compound; space group; system; method; remark; mean atomic volume [Å3/atom]; experiment
tetragonal B4Co2Ta; P42/mmc; -; r2SCAN; -; 8.3; -
tetragonal Al2As2InN; I-4m2; -; PBE; -; 19.7; -
cubic LaO6PPb2; Fm-3m; -; MACE-MPA-0 (machine-learned potential); -; 13.7; -
monoclinic Ag2GaISe2; Cc; -; r2SCAN+rVV10; -; 27.7; -
antifluorite Rb2Te; Fm-3m; -; PBEsol; -; 50.1; -
cubic O4TaTl3; I-43m; -; MACE-MPA-0 (machine-learned potential); -; 22.1; -
trigonal As2BeMgZn; P3m1; -; r2SCAN+rVV10; -; 17.4; -
KZnAs; P63/mmc; -; PBEsol; -; 25.8; volume = 26.43 Å³/atom (diffraction)
Cs3Zn2CoF9; R-3m; -; r2SCAN+U; -; 16.5; -
NaCl-type MgSe; -; -; PBEsol+D3(BJ); -; 19.4; -
orthorhombic Br3Li2Na; Cmc21; -; r2SCAN; -; 27.8; -
rhombohedral GaRu; R-3m; -; PBEsol; -; 13.4; GaRu (Pm-3m): volume = 13.64 Å³/atom (diffraction)
tetragonal CaCu2O2; I41/amd; -; r2SCAN; -; 13.1; -
trigonal As6Mg7Sr2; P-3m1; -; r2SCAN+rVV10; -; 23.5; -
CsTh2Te6; Immm; -; vdW-DF-cx; -; 37.0; -
trigonal AcCF2Y; P3m1; -; r2SCAN+rVV10; -; 17.3; -
tetragonal Bi2O2Se; I4/mmm; under biaxial strain of +0.75% in the (001) plane; PET-OMAD-S (machine-learned potential); -; 18.5; unstrained Bi2O2Se (I4/mmm): volume = 18.49 Å³/atom (diffraction)
tetragonal CaLi2O4Si; I-42m; -; r2SCAN+rVV10; -; 10.1; volume = 10.33 Å³/atom (diffraction)
ε-ZrH2; I4/mmm; -; PET-MAD-S 1.6 (machine-learned potential); doubtful: it relaxed to a cell whose proportions differ from the given one's by over 8%; 9.4; volume = 9.09 Å³/atom (diffraction)
tetragonal SnZr3; I4/mmm; -; r2SCAN; -; 22.6; SnZr3 (Pm-3n): volume = 22.31 Å³/atom (diffraction)
monoclinic AcCs2S4Y; P2/m; -; PBEsol; -; 30.9; -
NaN3; P63/mmc; -; rev-vdW-DF2; -; 18.8; -
B3 AlSb; -; ε_[110] = -1.5%, uniaxial; PBE+D3; -; 29.5; unstrained AlSb (F-43m): volume = 28.86 Å³/atom (diffraction)
hexagonal GeInLa; P63/mmc; -; r2SCAN; -; 26.4; -
orthorhombic La4O4Se3; Amm2; -; HSE06+D3; -; 20.2; volume = 21.02 Å³/atom (298 K, diffraction)
ilmenite-type MgSnO3; R-3; -; r2SCAN; -; 11.3; -
FeB-type CuY; Pnma; -; r2SCAN; -; 21.5; -
tetragonal AlGaN2; P-4m2; -; PBE; -; 11.2; -
trigonal Br6KMnRu; P312; -; r2SCAN+U+rVV10; -; 30.6; -
D022 Ni3Ta; -; -; SevenNet-l3i5 (machine-learned potential); -; 12.4; volume = 12.26 Å³/atom (diffraction)
diamond-cubic Ge; Fd-3m; -; GFN1-xTB (tight binding); -; 24.4; volume = 22.64 Å³/atom (298 K, diffraction)
3R-CaSi2; R-3m; ε_[11-20] = +2.4%, uniaxial; PET-OMat-S (machine-learned potential); -; 22.9; unstrained CaSi2 (P-3m1): volume = 22.25 Å³/atom (diffraction)